Simulation summary

| Compound | Symmetry | Case | Method | Result | measured |
|---|---|---|---|---|---|
| ZnBeTe2 | Pmn21 | at 600 K | r2SCAN+rVV10 | percentage ratio of third-order to harmonic forces under classical thermal sampling 28; four-phonon percentage of the total scattering rate of heat-carrying phonons 19; coherences' conductivity κC as a percentage of total lattice thermal conductivity 1 | - |
| monoclinic Rb2SrSn2Te4 | C2/m, #12 | - | HSE | calculated smallest valence-to-conduction band separation at the same k-point 1.11 eV; calculated energy gap including spin-orbit interaction 1.01 eV; calculated spin-orbit-corrected direct band-gap energy 1.03 eV | - |
| hexagonal WC | - | (11-20) biaxial strain, ε = -0.75% | r²SCAN | mean atomic volume 10.3 Å3/atom | unstrained WC (P-6m2): volume 10.38 Å³/atom (diffraction) |
| hexagonal SrLuSi4N7 | P6_3mc, #186 | - | r²SCAN | valence-band separation Ev1 − Ev2 0.32 eV | - |
| SmNi2As2 | I4/mmm | - | r²SCAN | resistivity–mean free path product along the worst axis 17.4 ×10⁻¹⁶ Ω m² | - |
| trigonal Ca2RhZn6 | P-3m1, #164 | - | r²SCAN | calculated density 5.95 g/cc; ΔE vs. competing phases 36 meV per atom; cohesion energy 2.39 eV/atom; DOS(EF) 0.37 per eV per atom | - |
| triclinic C10H14O5 | P-1, #2 | - | r2SCAN+rVV10 | electron m* at 12° relative to the a axis 32 mₑ | - |
| tetragonal Ca2AlO3Cl | P4/nmm, #129 | - | r2SCAN+rVV10 | effective mass of conduction electrons within the a–b plane 0.58 mₑ; electron effective mass me* along the c direction 3.3 mₑ | - |
| triclinic Co3Ta4Se12 | P-1, #2 | - | r2SCAN+rVV10 | layer exfoliation energy 21.7 meV/Å²; energy per atom required to isolate a layer from the bulk 70 meV per atom; monolayer ionization energy 5.54 eV | - |
| tetragonal Cu3AsSe4 | I-42m, #121 | substitutional iodine impurity at the selenium site (I_{Se}), 1 of 16 replaced | PET-MAD-S 1.6 (machine-learned potential) | energy of substitution 0.32 eV | - |
| cubic Cs2PaCl6 | Fm-3m, #225 | - | r2SCAN+rVV10 | me* (DOS) 8.7 mₑ; Nc at room temperature 6.4e+20 cm^-3; gap to the next-higher conduction band in the same spin channel 0.00 eV; absolute energy difference between the majority- and minority-spin conduction band edges 0.41 eV; valence band DOS mass 24 mₑ; 300 K effective density of valence-band states NV 3e+21 cm^-3 | - |
| tetragonal SrC2 | - | - | r²SCAN | average net Bader charge per Sr atom 1.60 e; average net Bader charge per C atom -0.80 e | - |
| orthorhombic LiMnAlO4 | Imma, #74 | - | HSE | size of the largest magnetic moment inside any manganese atomic sphere 2.68 Bohr magnetons | - |
| Ba2YV3O11 | P21/c | - | r2SCAN shifted to the HSE06 gap | refractive index n along [010] at λ = 589 nm 1.97; index of refraction at 589 nm for light polarized 22° from the c-axis 2.02; index of refraction at 36° to the a-axis for a wavelength of 589 nm 2.04 | - |
| P42/mnm CoGa3(100) on P6222 CrSi2(10-10) | - | - | r2SCAN+rVV10 | smallest cross-interface atomic separation 2.24 Å | - |
| tetragonal TaBO4 | I4_1/amd, #141 | - | r²SCAN | mean atomic volume 8.8 Å3/atom | volume 8.82 Å³/atom (diffraction) |
| monoclinic Cd3Te2Se | Cc, #9 | selenium vacancy (V_{Se}) | HSE | transition level (2+/0) above Ev 0.95 eV; transition level (2+/0) below Ec 0.52 eV | - |
| tetragonal La2ScInO | P4/mmm, #123 | - | r²SCAN | principal component of the electric field gradient at the lanthanum site 2.16 ×10²¹ V/m²; asymmetry parameter η of the La EFG tensor 0.15; La quadrupolar coupling magnitude 10.7 MHz; position of the highest-frequency peak in the lanthanum NQR spectrum 2.30 MHz; principal component of the electric field gradient at the scandium site -6.11 ×10²¹ V/m²; asymmetry parameter η of the Sc EFG tensor 0.00 | - |
| orthorhombic Ti7As2S2 | Imm2, #44 | - | r²SCAN | interband imaginary permittivity ε″ at 3 eV 14; interband imaginary permittivity ε″ at 5 eV 8.4 | - |
| trigonal Rb3KTc2O8 | P-3m1, #164 | - | r²SCAN | electron effective mass 4.30 mₑ | - |
| MnCoNi2 | P4/mmm | - | r²SCAN | reflectance at 450 nm 59 %; reflectance at 550 nm 60 %; reflectance at 633 nm 50 %; reflectance at 650 nm 51 % | - |
| tetragonal Rh3Pt5 | P4/mmm, #123 | - | r²SCAN | fractional change in magnetic moment per fractional change in volume 4.67; modulus of hydrostatic compression 253 GPa | - |
| monoclinic HfSi2O6 | C2/c, #15 | temp. 300 K | r²SCAN | 50% thermal conductivity accumulation frequency at 100 nm grain size 95 cm^-1; 90% thermal conductivity accumulation frequency at 100 nm grain size 318 cm^-1 | - |
| rhombohedral LaNdRhIrO6 | R3, #146 | - | r²SCAN | mean atomic volume 12.3 Å3/atom | - |